Compound & Symmetry & System & Functional & Result & expt. \\
\hline
cubic Sc$_{4}$NiPd$_{3}$Sb$_{4}$ & No. 215 & - & PET-OMAD-S (machine-learned potential) & linear CTE α$_{avg}$ (300 K) 10.29 ppm/K; Grüneisen coefficient at a temperature of 300 K 1.648; isobaric heat capacity at 300 K 287.4 J/(mol K); S(298.15 K) 403.1 J/(mol K) & - \\
hexagonal molybdenum phosphide (MoP) & No. 187 & - & DFT-PBEsol & linear CTE α$_{avg}$ (300 K) 5.172 ppm/K; in-plane (⊥ c) coefficient of linear thermal expansion at 300 K 5.327 ppm/K; linear thermal expansivity along c at 300 K 4.863 ppm/K; Grüneisen coefficient at a temperature of 300 K 1.454; isobaric heat capacity at 300 K 42.74 J/(mol K); S(298.15 K) 41.00 J/(mol K) & - \\
cubic Hf$_{3}$NbC$_{4}$ & No. 221 & - & DFT-PBEsol & linear CTE α$_{avg}$ (300 K) 5.692 ppm/K; Grüneisen coefficient at a temperature of 300 K 1.764; isobaric heat capacity at 300 K 152.08 J/(mol K); S(298.15 K) 153.44 J/(mol K) & - \\
face-centered cubic zirconium (Zr) & - & - & DFT-PBEsol & linear CTE α$_{avg}$ (300 K) 7.409 ppm/K; Grüneisen coefficient at a temperature of 300 K 1.129; isobaric heat capacity at 300 K 25.47 J/(mol K); S(298.15 K) 43.20 J/(mol K) & Zr (P63/mmc): Grüneisen parameter = 0.83, standard entropy = 39 J/(mol K) (298 K); Zr (hcp, P63/mmc): linear thermal expansion coefficient = 5.9 10⁻⁶/K (293 to 313 K); Zr (hexagonal, P63/mmc): heat capacity = 25.4 J/(mol K) (293 K) \\
rock salt sodium fluoride (NaF) & No. 225 & under 1.5 GPa pressure & DFT-PBEsol & linear CTE α$_{avg}$ (300 K) 27.51 ppm/K; Grüneisen coefficient at a temperature of 300 K 1.517; isobaric heat capacity at 300 K 46.44 J/(mol K); S(298.15 K) 49.36 J/(mol K) & NaF (Fm-3m) at ambient pressure: heat capacity = 11 cal/(mol K) (298 K), standard entropy = 51.46 J/(mol K) (298.15 K); NaF (NaCl structure, Fm-3m) at ambient pressure: Grüneisen parameter = 1.51 (from thermal data); NaF (NaCl type, Fm-3m) at ambient pressure: linear thermal expansion coefficient = 36 10⁻⁶/K \\
cubic Be$_{3}$ZnSe$_{4}$ & No. 215 & - & DFT (LDA) & linear CTE α$_{avg}$ (300 K) 6.843 ppm/K; Grüneisen coefficient at a temperature of 300 K 0.854; isobaric heat capacity at 300 K 166.80 J/(mol K); S(298.15 K) 198.16 J/(mol K) & - \\
cubic technetium (Tc) & No. 225 & - & DFT-PBEsol & linear CTE α$_{avg}$ (300 K) 7.871 ppm/K; Grüneisen coefficient at a temperature of 300 K 2.678; isobaric heat capacity at 300 K 25.06 J/(mol K); S(298.15 K) 34.89 J/(mol K) & Tc (P63/mmc): linear thermal expansion coefficient = 8.18 10⁻⁶/K (at 293 K), heat capacity = 24.27 J/(mol K) (298 K) \\
cubic potassium telluride (K2Te) & No. 225 & - & DFT-PBEsol & linear CTE α$_{avg}$ (300 K) 27.46 ppm/K; Grüneisen coefficient at a temperature of 300 K 1.282; isobaric heat capacity at 300 K 75.93 J/(mol K); S(298.15 K) 144.51 J/(mol K) & - \\